Calculated properties

Compound  Symmetry  Functional  Remark  b [Å]  measured
C6H10N22O4  P-1  r2SCAN+D3(BJ)  doubtful  8.132  a = 6.389, b = 8.242, c = 8.439 Å (single crystal, 173 K, single-crystal X-ray diffraction, on the paper's own axes)